How well do first-principles methods describe MnSO4 (Cmcm)?

Volume
- calculated, BEEF-vdW: 12.73 Å³/atom
- calculated, PET-OMat-S (machine-learned potential): 12.63 Å³/atom
- calculated, revPBE: 13.18 Å³/atom
- calculated, DFT-HSE06: 12.32 Å³/atom
- calculated, HSEsol: 11.88 Å³/atom
- calculated, SevenNet-l3i5 (machine-learned potential): 12.68 Å³/atom
- calculated, MACE-MPA-0 (machine-learned potential): 12.92 Å³/atom
- calculated, DFT-r2SCAN: 12.05 Å³/atom
- calculated, DFT-PBEsol: 11.98 Å³/atom
- calculated, PBE0: 12.3 Å³/atom
- calculated, DFT (LDA): 11.37 Å³/atom
- calculated, r²SCAN+U+rVV10: 11.9 Å³/atom
- calculated, DFT-PBE: 12.6 Å³/atom
- calculated, AM05: 12.23 Å³/atom
- expt.: 12.09 Å³/atom (diffraction)

Heat capacity at 300 K
- calculated, r²SCAN+U, quasi-harmonic to first order, at constant pressure: 100.2 J/(K mol MnSO4)
- expt.: 100.2 J/(mol K) (heat capacity, 298 K)

Density
- calculated, r²SCAN+rVV10: 3.54 g/cm³
- calculated, r²SCAN+U+rVV10: 3.51 g/cm³
- calculated, DFT-PBEsol: 3.491 g/cm³
- calculated, DFT-r2SCAN: 3.48 g/cm³
- calculated, DFT-PBE: 3.327 g/cm³
- calculated, r²SCAN+U: 3.44 g/cm³
- expt.: 3.46 g/cm³ (α, X-ray density, from lattice constants)
- expt.: 3.47 g/cm³ (α, X-ray density, from lattice constants)